Q: What does hybrid DFT (HSE06) give for ErCu3Fe4O12 in Im-3 (remark: 4f levels left out)?
A: The calculated minimum direct band gap is 2.04 eV.

Q: What does r2SCAN+U give for monoclinic SrV4O10 in Cm (remark: has imaginary modes)?
A: The most negative phonon frequency is -395 cm⁻¹, the upper limit of the phonon spectrum is 1040 cm⁻¹ and the highest long-wavelength LO phonon frequency ωLO is 1037 cm⁻¹.

Task: estimate the hybrid DFT (HSE06) result for the magnesium–titanium complex (MgZr–TiZr) in monoclinic ZrO2 in P21/c.
Answer: E_bind (positive if bound) for EF = Ev + Eg/2 0.23 eV, E_bind (positive if bound) for n-type limit, EF = Ec -0.42 eV and E_bind (positive if bound) for neutral pair from neutral constituents 0.22 eV

Task: estimate the hybrid DFT (HSE06) result for rhombohedral BiInSe2 in R-3m.
Answer: bandgap calculated with spin–orbit coupling (SOC) 0.11 eV

Task: estimate the MACE-MPA-0 (machine-learned potential) result for Cu3AgGe2S4Te2 in P1.
Answer: GH 18.39 GPa, E_Hill 49.10 GPa, highest zone-center phonon frequency of the computed cell 314.8 cm⁻¹, Ag2GeS2Te–Cu2GeS2Te mixing energy (Imm2 endmembers as reference) 3.408 meV/atom, Poisson's ratio (Voigt–Reuss–Hill average) 0.335 and longitudinal acoustic velocity (polycrystalline average) 3.822 km s⁻¹

Task: estimate the DFT (r2SCAN) result for trigonal ordered Zn0.25Cd0.75Te in P3m1.
Answer: heat of formation -0.5 eV per atom

Q: What does GFN1-xTB (tight binding) give for r-BN (ε_biax = -0.75% in the (0001) plane)?
A: The V/N is 9 Å3/atom.
In the lab, unstrained BN (F-43m) shows a volume of 5.91 Å³/atom (diffraction).

Q: What does r2SCAN+U+rVV10 give for the (100) monoclinic Mn(SO4)2 surface in C2/m (terminated by O over S, O and 2 O)?
A: The displacement of surface oxygen atoms away from the middle of the slab is 0.03 angstrom.

Task: estimate the HLE16 result for trigonal HgZn3S3Se in P3m1.
Answer: ⟨ε∞⟩ 5.061 and orientationally averaged refractive index in the long-wavelength limit 2.250

Task: estimate the DFT (r2SCAN) result for orthorhombic Mg3Sn2O7 in Cmc21.
Answer: energy separation between the two highest valence bands 0.00 eV

Task: estimate the DD-RSH-CAM result for interstitial oxygen (O_i) in B-Ta2O5 in C2/c.
Answer: charge-state transition level (2+/0) referenced to the VBM 2.15 eV, charge-state transition level (2+/0) under the CBM 3.55 eV, charge-state transition level (0/2−) referenced to the VBM 3.42 eV and charge-state transition level (0/2−) under the CBM 2.29 eV

Task: estimate the DFT (r2SCAN) result for rhombohedral Sr3AgBiO6 in R-3c.
Answer: high-frequency relative permittivity 4.10, ionic dielectric constant 11.2, optical refractive index 2.02, birefringence 0.094, below-bandgap Fresnel reflectance 0.115 and αel 20.7 Å³ per formula unit

Q: What does DFT (r2SCAN) give for tetragonal BeCdSi2As4 in I-4 (evaluated at temperature T = 600 K)?
A: The 50% thermal conductivity accumulation frequency at 100 nm grain size is 62 cm⁻¹ and the 90% thermal conductivity accumulation frequency at 100 nm grain size is 156 cm⁻¹.

Task: estimate the r2SCAN+rVV10 result for YAg(110) (Pm-3m) on a TaB2(10-11) (P6/mmm) substrate.
Answer: W_sep 2.82 J/m^2, shortest film–substrate distance 2.40 angstrom and contact potential difference V_CPD -1.04 eV

Q: What does DFT (r2SCAN) give for tetragonal Zr5Fe4Cu in P4/mmm?
A: The ρ is 7.36 g/cc.

Q: What does DFT (r2SCAN) give for orthorhombic ScAl in Pbam?
A: The modulus of elasticity in shear is 47.1 GPa, the E-modulus is 118 GPa, the transverse contraction ratio is 0.25, the ρ is 3.08 g/cc, the bulk modulus (K) is 80.1 GPa and the universal anisotropy index A^U is 1.7.

Q: What does hybrid DFT (HSE06) give for the aluminum–phosphorus complex (AlSi–PSi) in 4H-SiC in P63mc (remark: shallow levels aren't counted)?
A: The only thermodynamically stable charge state is 0 e.

Q: What does hybrid DFT (HSE06) give for interstitial H in rutile ZnF2 in P42/mnm?
A: The charge-state transition level (1+/1−) referenced to the VBM is 5.24 eV and the charge-state transition level (1+/1−) under the CBM is 0.92 eV.

Task: estimate the DFT-PBEsol result for the (11-20) surface of U2AsN2 in P-3m1 (5.7 Å film).
Answer: net magnetization 0.5 μB per atom

Q: What does r2SCAN+U give for monoclinic AgZnNi2F8 in C2/m?
A: The C46 is 0.0 GPa.

Task: estimate the r2SCAN+rVV10 result for Mn3AlTe6 in Pm (at 300 K).
Answer: frequency at 50% cumulative lattice thermal conductivity 31 cm⁻¹ and frequency at 90% cumulative lattice thermal conductivity 73 cm⁻¹

Task: estimate the DFT (r2SCAN) result for tetragonal CaRuCuGe2 in I-4m2.
Answer: calculated energy gap 0.0 eV

Q: What does DFT (r2SCAN) give for tetragonal Li4OBr2 in I4/mmm (+2.25% [110] uniaxial strain) (remark: without LO-TO splitting)?
A: The top zone-centre optical mode is 534 cm⁻¹.

Q: What does DFT (r2SCAN) give for rhombohedral Ca3Ta4O12F2 in R-3m?
A: The Ca-site Vzz is -4.49 ×10²¹ V/m², the quadrupole asymmetry parameter for calcium is 0.29, the abs(CQ) for Ca is 4.43 MHz, the max. NQR freq. (Ca) is 0.941 MHz, the F-site Vzz is -1.81 ×10²¹ V/m² and the quadrupole asymmetry parameter for fluorine is 0.00.